DFT (r2SCAN) gives La3PO3 in C2/m, No. 12 an electron effective mass mn* (density of states) of 1.0 m₀, a NC (300 K) of 2.6e+19 cm^-3, an energy separation to the next conduction band of 0.04 eV, a hole effective mass of 0.61 m₀, a mdh* of 2.1 m₀ and an effective DOS Nv (T = 300 K) of 7.8e+19 cm^-3. r²SCAN+rVV10 predicts that Fm-3m Pt(111) on P-6m2 InSe(0001) has a d_min (film–substrate) of 2.54 Å and an interface dipole potential of 1.08 eV. DFT (r2SCAN) predicts that Pd3Au2In2 in R-3m, No. 166 has a second-order elastic constant C11 of 191 GPa, a second-order elastic constant C12 of 122 GPa, a second-order elastic constant C13 of 58.2 GPa, a second-order elastic constant C33 of 178 GPa, a second-order elastic constant C44 of 16.8 GPa and a second-order elastic constant C14 of 20.5 GPa. r²SCAN+rVV10 gives a-SiN0.562 (2.818 g/cc) (remark: a learned potential made the glass; this method failed its lab check; its conductivities tend to be low) an Allen-Feldman thermal conductivity at 600 K of 1.16 W/mK. r²SCAN+U gives Rb4NaNp3O12 in I4/mmm, No. 139 a minimum neptunium–oxygen bond distance d_min of 1.86 Å, a minimum sodium–oxygen bond distance d_min of 2.46 Å and a minimum rubidium–oxygen bond distance d_min of 3.06 Å. DFT (r2SCAN) gives CeAgSe2 in I4_1md, No. 109 an altermagnetic (AM) stabilisation energy ΔE = min(E_non-AM) − min(EAM) of -0.6 meV per magnetic atom. r²SCAN+rVV10 shifted to the HSE06 gap predicts that Sr4Te2SeS in P2/m has a calculated absorption onset energy minus bandgap of 0.66 eV, a direct absorption edge (α = 10 μm⁻¹) of 3.44 eV, a direct-transition absorption coefficient α(589 nm) of 0.00 per μm and an ideal solar cell efficiency for a 0.5 μm thick absorber with direct absorption only of 2.8 %. r²SCAN+rVV10 gives TlCuSe in P4/nmm, No. 129 a calculated VBM–CBM gap of 0.1 eV. Experiment gives TlCuSe (P4/nmm) a band gap of 0.56 eV (polycrystal, doped, Arrhenius fit of Hall carrier density). DFT (r2SCAN) gives U2Tc in Cmmm, No. 65 an average volume per atom of 19 Å^3/atom. r²SCAN+rVV10 predicts that Ga2Te3 in I41md has a Pugh's ratio B/G of 1.63, a compressional wave velocity of 2.80 km/s, a transverse elastic wave velocity vt of 1.63 km/s, a mean sound velocity vm of 1.81 km/s, a Debye temperature θD of 165 K and a lower limit of lattice thermal conductivity of 0.32 W/mK. As measured, Ga2Te3 (zinc-blende, F-43m) has a Debye temperature of 245 K (polycrystal, from elastic constants, sound velocities). DFT (r2SCAN) predicts that Al on Hf's site next to Sr on Hf's site in HfO2 in Pca21 (remark: the host may rearrange around Al_Hf–Sr_Hf(0); the host may rearrange around Al_Hf–Sr_Hf(-1)) has a (0/−) level relative to the valence band maximum of 0.18 eV. DFT (r2SCAN) predicts that ScCoNi in Imma, No. 74 has a ρ of 6.66 g/cm³, an energy relative to competing phases of 35 meV atom⁻¹, an atomisation energy per atom of 4.82 eV atom⁻¹ and an electronic density of states at the Fermi level N(EF) of 0.72 per eV per atom. r²SCAN+rVV10 gives Tl2BeSnTe4 in I-42m, No. 121 a ⟨V_Bader⟩(Tl) of 28.6 Å3, a ⟨V_Bader⟩(Be) of 3.4 Å3, a ⟨V_Bader⟩(Sn) of 23.5 Å3 and a ⟨V_Bader⟩(Te) of 40.4 Å3. DFT (r2SCAN) gives Pd4Au4In in I4/mmm, No. 139 an In quadrupolar coupling magnitude of 56.6 MHz and a highest NQR transition frequency for In of 9.43 MHz. r²SCAN+U predicts that LiCeO2 in P2_1/c, No. 14 has an average self-force constant of Li of 76 N/m, an average self-force constant of Ce of 205 N/m and an average self-force constant of O of 118 N/m. hybrid DFT (HSE06) gives Pd4SnGe3 in Pm a calculated VBM–CBM gap of 0.0 eV. DFT (r2SCAN) predicts that Cu2Zn in Cmmm, No. 65 has a ⟨V_Bader⟩(Cu) of 12.2 Å3 and a ⟨V_Bader⟩(Zn) of 12.0 Å3. a fit to the RPA's screening (on r²SCAN's bands) gives sodalite-type Sr4Al6WO16 in I-43m, No. 217 a range-separation parameter of 1.32 Å⁻¹. DFT (r2SCAN) gives Ag2Ga7 in P-31m an average net Bader charge per Ag atom of -0.18 e and an average net Bader charge per Ga atom of 0.05 e. r²SCAN+D3(BJ) predicts that a two-dimensional structure of Ti3Se2 in I4/mmm, No. 139 (thickness 1 layer) has a cleaving energy of 0.6 J m⁻². DFT (r2SCAN) gives CuGa2SeS3 in P1, No. 1 a second-order elastic constant C45 of -0.6 GPa, a second-order elastic constant C46 of -0.6 GPa and a second-order elastic constant C56 of 1.7 GPa. HISS predicts that Nb3VAu2 in C2/m has a calculated VBM–CBM gap of 0.0 eV. DFT (r2SCAN) gives Sc3Pd4Cu in R-3m, No. 166 an average net Bader charge per Sc atom of 1.62 e, an average net Bader charge per Pd atom of -1.19 e and an average net Bader charge per Cu atom of -0.09 e. r²SCAN+rVV10 gives Ba3AuI2 in C2/m a formation energy per atom of -1.3 eV atom⁻¹.